rhombohedral magnesium germanium nitride (MgGeN2) (space group R-3m) by SevenNet-l3i5 (machine-learned potential) => cell volume per atom 9.8 Å3/atom
tetragonal N5Nb4 (space group I4/m) by PBE => shear modulus G 164 GPa, Young's modulus 409 GPa
monoclinic BaO4SrTi (space group C2/m) by HSE06 => calculated VBM–CBM gap 5.27 eV
SnCl2 (space group Cm) by HSE06 => calculated minimum direct band gap 3.94 eV [experiment: SnCl2 (Pnma): band gap 3.9 eV]
CuPt-ordered In2PAs (space group R3m), (11-20) surface, 8.6 Å film by PBE => CBM depth below vacuum 4.06 eV
hexagonal CuNdO2 (space group P6_3/mmc), face: (1 0 4) by r²SCAN, with faces that a learned potential relaxed and DFT didn't => E_form of a 5 nm particle from MLFF-relaxed slabs not re-relaxed in DFT -2.302 eV/atom
MgPd2Sn (space group P4/mmm) by r2SCAN => solar absorptance αs (flat surface) 29 %, quasi-static Q_LSPR (−ε1/ε2) at 633 nm 1.72, power reflection coefficient at 633 nm 74 %, T_vis (daylight, 10 nm thick film) 59 %, reflectance contrast between polarisations at 633 nm 13 points, intermediate principal plasma energy normalized to the largest 1
Ni3Pd3SnTe2 (space group I4mm) by r2SCAN => calculated density 9.25 g/cm3, decomposition energy (negative if stable) 60 meV per atom, cohesive energy 4.04 eV/atom, DOS at EF 0.51 per eV per atom
cubic Ac4Ge3 (space group I-43d) by r2SCAN => calculated density 7.95 g/cm3, decomposition energy (negative if stable) -56 meV per atom, cohesive energy 4.55 eV/atom, DOS at EF 0.01 per eV per atom
Li3FeSe2I2 (space group P-4m2), transition: Néel by r²SCAN+rVV10 fit to orders => Curie-Weiss temperature from energy mapping -1846 K, spin-wave bandwidth (total-energy mapping method) 148 meV, magnon speed from a fit to the energies of magnetic configurations 56.3 km s⁻¹
rhombohedral Ba2CaO6Po (space group R-3) by r²SCANh => magnetic moment per atom 0.00 μB per atom
MgZnO2 (space group P4/mmm), +0.8% biaxial strain in the (110) plane by PET-MAD-S 1.6 (machine-learned potential) => cell volume per atom 9.6 Å3/atom
rhombohedral As2GdLi4 (space group R-3m) by r²SCAN+rVV10 => shear modulus G 45.5 GPa, Young's modulus 105 GPa
orthorhombic BN2Sc (space group Pna2_1) by HSE06 => calculated smallest direct gap 3.149 eV
Ta (space group Im-3m), +3% biaxial strain in the (001) plane, other dimensions held by PBEsol => calculated VBM–CBM gap 0.00 eV [experiment: unstrained Ta (Im-3m): band gap 0 eV (a metal, no gap)]
rhombohedral Cl6MgSe (space group R-3) by LDA => attenuation length at a wavelength of 30.4 nm from time-dependent DFT 297.7 nm, attenuation length at a wavelength of 58.4 nm from time-dependent DFT 10.3 nm, TDDFT reflectance at 30.4 nm 0.37 %, TDDFT reflectance at 58.4 nm 11.7 %, attenuation length at λ = 30.4 nm normalized to its value at λ = 58.4 nm 29.0
monoclinic AgBr4Sb (space group P2/m), two-dimensional (2D) nanosheet, thickness of 3 layers by PBE+D3(BJ) => energy of cleavage 0.22 J/m2
perovskite AlCTi3 by PBEsol => D(E) averaged from about 0.2 eV below to about 0.2 eV above EF 0.581 states/eV per atom, modulus of rigidity (Hill average) 108.4 GPa, Young's modulus (Voigt–Reuss–Hill average) 266.2 GPa, elastic stiffness c11 346.3 GPa, elastic stiffness c12 70.99 GPa, elastic stiffness c44 92.39 GPa [experiment: shear modulus 83.4 GPa (powder), Young's modulus 208.9 GPa (powder)]
CuZnSn3P5 (space group C2) by r²SCAN+rVV10 => larger of the average electron and hole effective masses 0.32 m₀
ZrCuSiAs-type AsLaOZn by r2SCAN => calculated density 6.43 g/cm3, decomposition energy (negative if stable) -130 meV per atom, cohesive energy 4.86 eV/atom
hexagonal B6GdScTi (space group P6mm) by r2SCAN => bulk modulus 198 GPa
CO2 (space group Pa-3) by r2SCAN => ω_max(Γ) without LO-TO splitting 2392 cm^-1, wavenumber of the most intense Raman band in the 120–400 cm⁻¹ region 136 cm^-1, Raman scattering efficiency of the strongest peak in the 120–400 cm⁻¹ range 33.4 10⁻⁹ per cm and steradian, combined scattering efficiency of all Raman peaks from 120 to 400 cm⁻¹ (longitudinal optical phonons omitted) 33.4 10⁻⁹ per cm and steradian, Raman area ratio A_peak/A_total (strongest peak within 120–400 cm⁻¹ over full spectrum) 7 % [experiment: CO2 (alpha-CO2 (cubic), Pa-3): highest zone-centre phonon 2344 cm⁻¹ (film, 65 K, infrared transmission spectroscopy)]
RbK2TbCl6 (space group R3) by r2SCAN => electronic contribution to the dielectric constant 2.38, lowest optical phonon frequency at Γ 36 cm^-1, highest Γ-point phonon frequency including LO–TO splitting 271 cm^-1, average frequency ω_avg of the polar lattice vibrations 61 cm^-1
K7Ba4Bi5 (space group I-4) by HSE06 => calculated minimum direct band gap 1.24 eV